Task: estimate the r²SCAN+U result for cubic Gd3Fe5O12 (Ia-3d, #230).
Answer: volume per atom 12.2 Å³ per atom
Experiment gives it a volume of 12.12 Å³/atom (diffraction).

Q: What does hybrid DFT (HSE06) give for monoclinic Bi2TeO6 (P21/c, #14)?
A: The calculated Eg is 4.92 eV.

Task: estimate the DFT (r2SCAN) result for trigonal Ca2MgAu3 (P-3m1, #164).
Answer: volume per atom 21.7 Å³ per atom

Task: estimate the r²SCAN+rVV10 result for cubic BaZrO3 (110) deposited on rhombohedral Ba2BiSbO6 (11-20).
Answer: work of separation 2.40 J/m², minimum interfacial distance 2.04 Å and interface dipole barrier -0.200 eV

Task: estimate the r²SCAN+U result for Na3Ni2PtO6 (C2/m).
Answer: formation enthalpy -1.38 eV atom⁻¹

Task: estimate the DFT (r2SCAN) result for a substitutionally disordered alloy of Cu2ZnSn0.5Ge0.5S4 (I-4, #82).
Answer: volume per atom 19.2 Å³ per atom

Q: What does DFT (r2SCAN) give for trigonal La6Al2GeS14 (P3, #143)?
A: The hole–LO-phonon Fröhlich coupling αh is 1.85, the polaronic binding energy of a hole is 64 meV, the polaron effective mass mp* (holes) is 1.2 m_e and the average longitudinal optical (LO) phonon energy is 33 meV.

Task: estimate the DFT (r2SCAN) result for the Au5Sn/GaAs (001) metal-semiconductor junction.
Answer: interfacial energy γ 0.42 J/m²

Task: estimate the hybrid DFT (HSE06) result for MgP8N14 (Cmcm).
Answer: magnetic moment 0.00 μ_B/atom

Q: What does DFT (r2SCAN) give for RhAl2 (I4/mmm)?
A: The unscreened Drude plasma energy is 4.65 eV, the smallest principal value of unscreened ħω_p is 4.16 eV, the lowest plasmon frequency is 1.05 eV, the interband threshold energy Eib is 0.98 eV, the optical transparency window width ΔE above the plasmon is 0.00 eV and the absorptance averaged over the solar spectrum in the opaque limit is 55 %.

Q: What does mBEEF give for the (11-20) surface of MgCd3STe3 (P3m1) (4.5 Å film) (remark: doubtful: it includes the strain energy of another functional's geometry)?
A: The surface energy per unit area is 0.16 J/m².

Task: estimate the DFT (r2SCAN) result for hexagonal HfZrPd4Ga2 (P-6m2, #187).
Answer: Hf 5d contribution to N(EF) in states per eV per Hf atom 0.90, Zr 4d contribution to N(EF) in states per eV per Zr atom 1.07, Pd 4d contribution to N(EF) in states per eV per Pd atom 0.17, Ga 4s contribution to N(EF) in states per eV per Ga atom 0.027 and Ga 4p contribution to N(EF) in states per eV per Ga atom 0.68

Task: estimate the r²SCAN+rVV10 result for cubic K3BiTe3 (P213, #198).
Answer: magnetic moment 0.00 μ_B/atom

Task: estimate the r²SCAN with HSE06 band edges result for an In vacancy in monoclinic SrCuInS3 (P21/m, #11) (under the most favorable growth conditions for the defect).
Answer: formation energy with the Fermi level at midgap 0.86 eV

Q: What does r²SCAN+rVV10 give for C13H10N4O (P-1)?
A: The C–H nearest-neighbor distance is 1.08 Å, the C–N nearest-neighbor distance is 1.16 Å, the C–O nearest-neighbor distance is 1.23 Å and the shortest C–C distance is 1.37 Å.

Task: estimate the r²SCAN+rVV10 result for tetragonal Hf3Ge2 (111) deposited on monoclinic As2Te3 (100).
Answer: minimum interfacial distance 2.46 Å and interface dipole barrier -0.52 eV

Q: What does hybrid DFT (HSE06) give for monoclinic RbNaZnBr4 (P21/m, #11)?
A: The calculated smallest direct gap is 4.89 eV and the calculated Eg (with SOC) is 4.81 eV.

Q: What does DFT (r2SCAN) give for hexagonal Sc4InGeC2 (P-6m2, #187)?
A: The ⟨q_Bader⟩(Sc) is 1.66 e, the ⟨q_Bader⟩(In) is -1.03 e, the ⟨q_Bader⟩(Ge) is -1.16 e and the ⟨q_Bader⟩(C) is -2.22 e.

Q: What does DFT (r2SCAN) give for amorphous Co82Ta18 (remark: a learned potential made the glass)?
A: The material density is 11.102 g/cm^3 and the formation energy relative to the pure elements is 0.060 eV atom⁻¹.

Task: estimate the r²SCAN+rVV10 with HSE06 band edges result for a S dopant on an O site in tetragonal lead(II) oxide (under the most favorable growth conditions for the defect) (remark: further charges may be stable).
Answer: formation energy (charge +2, Fermi level at VBM) 1.09 eV and formation energy (charge 0, Fermi level at VBM) 1.51 eV

Q: What does r²SCAN+U give for tetragonal CsFeF4 (P4/nmm, #129) (remark: has imaginary modes; without LO-TO splitting)?
A: The highest phonon wavenumber at q = 0 (without LO–TO splitting) is 588 1/cm.

Task: estimate the r²SCAN+U result for La2CoTi3O10 (I-4m2).
Answer: energy offset ΔE to the next same-spin valence band 0.27 eV

Q: What does DFT (r2SCAN) give for hexagonal MgPdP (P-62m, #189)?
A: The real permittivity ε′ at 633 nm is 3.7 and the ε2 at 633 nm is 4.8.

Q: What does DFT (r2SCAN) give for hexagonal Fe3Al2Ge (P63/mmc, #194)?
A: The C11 is 266 GPa, the C12 is 96.4 GPa, the C13 is 66.1 GPa, the C33 is 299 GPa and the C44 is 53.9 GPa.